Compound & Space group & System & Theory & Remark & Result & experiment \\
\hline
SnZnTeO6 & P321 & - & r2SCAN meta-GGA & - & rms displacement at 298 K (Zn, c) 0.083 Å; rms displacement at 298 K (Zn, perpendicular to c) 0.083 Å; rms displacement at 298 K (Sn, c) 0.065 Å; rms displacement at 298 K (Sn, perpendicular to c) 0.058 Å; rms displacement at 298 K (Te, c) 0.062 Å; rms displacement at 298 K (Te, perpendicular to c) 0.054 Å & - \\
Sr2Ni4InSn3 & P-4m2 & - & r2SCAN meta-GGA & - & reflectance (450 nm) 43 %; reflectance (550 nm) 51 %; reflectance (633 nm) 61 %; reflectance (650 nm) 63 % & - \\
WAlO4 & C2/m & +1% biaxial strain in the (010) plane & PET-OMat-S+D3(BJ) (machine-learned potential) & doubtful & volume 11 Å³/atom & unstrained WAlO4 (C2/m): volume = 9.78 Å³/atom (diffraction) \\
InSI (indium sulfoiodide) & I4_1/a & - & HSE06 hybrid DFT & - & formation energy -0.7 eV/atom & - \\
Ca2Pt6ZnB & R-3m & - & r2SCAN meta-GGA & - & quadrupole coupling size (Zn) 27.3 MHz; highest NQR line (Zn) 8.19 MHz; field gradient Vzz (B) -0.50 ×10²¹ V/m²; field gradient's asymmetry (B) 0.00; quadrupole coupling size (B) 0.486 MHz; highest NQR line (B) 0.243 MHz & - \\
Ca3Y2ScTe6 & C2/m & - & r2SCAN+rVV10 & - & resistivity times mean free path along worst axis 33.9 ×10⁻¹⁶ Ω m² & - \\
ScHOSe & P21/m & - & r2SCAN meta-GGA & without LO-TO splitting & highest zone-center phonon 3609 cm-1 & - \\
C36H24Cl4N2O8 & P-1 & - & r2SCAN+rVV10 & - & nearest neighbours (H–O) 1.06 Å; nearest neighbours (H–N) 1.07 Å; nearest neighbours (C–H) 1.08 Å; nearest neighbours (C–O) 1.22 Å; nearest neighbours (C–C) 1.35 Å; nearest neighbours (C–Cl) 1.72 Å & - \\
InTlNa2Se4 & I-4 & - & r2SCAN+rVV10 & - & volume 30 Å³/atom & - \\
AuScO2 & R-3m & (01-15) surface, ending in half a plane of Au over O, from the bulk band edges & r2SCAN meta-GGA & - & surface ionization energy 4.8 eV & - \\
La3TaO7 & P-1 & - & r2SCAN meta-GGA & - & calculated least direct gap with spin-orbit coupling 4.08 eV & La3TaO7 (orthorhombic weberite, Cmcm): band gap = 4.6 eV \\
Ni3RuGa4 & P4/mmm & - & r2SCAN meta-GGA & - & mean Bader basin volume (Ni) 12.2 Å³; mean Bader basin volume (Ru) 16.0 Å³; mean Bader basin volume (Ga) 11.6 Å³ & - \\
NaNbCl6 (sodium hexachloroniobate) & P2_1/c & - & r2SCAN+rVV10 & - & elastic constant (C44) 10.9 GPa; elastic constant (C55) 5.9 GPa; elastic constant (C66) 7.4 GPa; elastic constant (C15) 2.0 GPa; elastic constant (C25) -0.5 GPa; elastic constant (C35) -0.6 GPa & - \\
Hg0.4375Mg0.5625S0.5Se0.5/cadmium sulfide heterojunction, pseudomorphic on InP(001) & - & - & HSE06 + spin-orbit coupling & - & electron barrier from the first layer into the second 0.021 eV; hole barrier from the first layer into the second 0.243 eV; calculated first layer's gap 1.828 eV; calculated second layer's gap 2.092 eV & - \\
Cu13Ni3 & Amm2 & double counting: fixed, bands: pbesol, kelvin: 600 & PBEsol+DMFT at 600 K with a fixed double counting, paramagnetic & - & paramagnet's gap by DMFT 0.0 eV; mass enhancement by DMFT 1.24; electronic heat capacity coefficient γ by DMFT, per formula unit 18.1 mJ/(mol K²); paramagnet's largest lasting local moment along one axis by DMFT 0.10 μB; largest instantaneous local moment along one axis by DMFT 0.95 μB & - \\
Sn7Ni5 & I4mm & - & r2SCAN meta-GGA & - & width of hyperbolic range 0.00 eV; mean interband ε2 from 800 to 2500 nm 49 & - \\